Calculated properties

Formula  Space group  Theory  Isochoric heat capacity (50 K) [J/(mol K)]  Isochoric heat capacity (100 K) [J/(mol K)]  Isochoric heat capacity (200 K) [J/(mol K)]  Isochoric heat capacity (298 K) [J/(mol K)]  Isochoric heat capacity (600 K) [J/(mol K)]  Isochoric heat capacity (1000 K) [J/(mol K)]  observed
Ca3GaN3  P63/m  DFT (r2SCAN)  17.5  62.3  118.3  142.8  165.2  170.8  -
BaWO4  P21/c  DFT (r2SCAN)  29.4  58.8  94.8  114.6  138.0  145.2  BaWO4 (I41/a): heat capacity = 133.8 J/(mol K) (298 K)
KLaSiS4  P2_1, #4  r²SCAN+rVV10  49.0  95.9  137.9  154.7  168.7  172.2  -
FeAl2TeO8  Cmmm, #65  r²SCAN+U  8  47  138  198  266  287  -
RbAsF6  R-3, #148  DFT (r2SCAN)  55.2  85.6  132.0  158.4  186.4  194.4  heat capacity = 173.8 J/(mol K) (298.15 K, adiabatic calorimetry)
InGaAl2O6  C2/c  DFT (r2SCAN)  22  61  130  174  225  240  -
TiSn2O6  P42/mnm  DFT (r2SCAN)  17.1  58.5  127.8  166.5  206.1  217.8  -
Pt2CuIn  P4/mmm, #123  DFT (r2SCAN)  42.0  76.0  92.8  96.4  98.8  99.6  -
Ba4Nb2TeO12  R3m  DFT (r2SCAN)  82  190  317  380  445  462  -
BeSnAsP  I2_12_12_1, #24  DFT (r2SCAN)  19.6  43.6  72.0  84.4  95.2  98.0  -
InSbS  Cm, #8  r²SCAN+rVV10  29.4  50.7  66.3  70.8  73.8  74.4  -
Cu2ZnGeTeS3  Cm, #8  DFT (r2SCAN)  59.2  116.8  168.0  184.0  195.2  198.4  -
La2ZrS5  Pnma, #62  DFT (r2SCAN)  46.4  111.2  167.2  184.0  195.2  198.4  -
Ag2GaAlO4  P-3m1  DFT (r2SCAN)  26.4  62.4  119.2  152.0  184.8  194.4  -
LiCa3SbO6  R-3c, #167  DFT (r2SCAN)  32  97  179  219  257  268  -
ordered Na2AgAs0.5P0.5  Amm2, #38  DFT (r2SCAN)  38.4  71.6  90.8  95.6  98.8  99.2  -